Ba2YNbO6 (Fm-3m, 40 atoms per cell, 295 K, powder XRD) was studied experimentally, and its volume of the unit cell equals 600 Å³.
As measured, Al8C3N4 (21R, R-3m, hexagonal axes, 45 atoms per cell) is found to have a volume of the unit cell of 491.8 Å³.